DFT results

r²SCAN+rVV10 run on InPRb2 [#38] finished: Rb 4p PDOS per atom integrated over occupied states = 6.0, barycentre of the filled part of the Rb 4p band referenced to the valence band edge Ev = -12.35 eV, In 5s PDOS per atom integrated over occupied states = 1.5, barycentre of the filled part of the In 5s band referenced to the valence band edge Ev = -4.62 eV, In 5p PDOS per atom integrated over occupied states = 2.0, P 3p PDOS per atom integrated over occupied states = 4.2
r²SCAN+rVV10 with HSE06 band edges run on SSe3Sr4 [#123], substitutional nitrogen impurity at the selenium site (NSe), site 2g at 0 0 0.25 finished: luminescence band width at 300 K for capture of an electron by the defect with charge 0 = 0.44 eV
r²SCAN+rVV10 run on Ba3OSi [#12] finished: main component Vzz of the EFG tensor at Si = 2.61 ×10²¹ V/m², EFG asymmetry parameter η at the Si site = 0.98, main component Vzz of the EFG tensor at O = 1.02 ×10²¹ V/m², EFG asymmetry parameter η at the O site = 0.42, magnitude of the O quadrupole coupling constant = 0.631 MHz, highest NQR transition frequency for O = 0.183 MHz
r²SCAN run on BLaNNi [#129] finished: C33 = 188.2 GPa, C44 = 73.45 GPa, νH = 0.328, polycrystalline longitudinal sound velocity = 5.805 km/s, transverse sound velocity vt of the polycrystalline aggregate = 2.934 km/s, Debye temperature from elastic constants = 417.0 K; vs lab value: Debye temperature 412 K (polycrystal, calorimetric, heat capacity)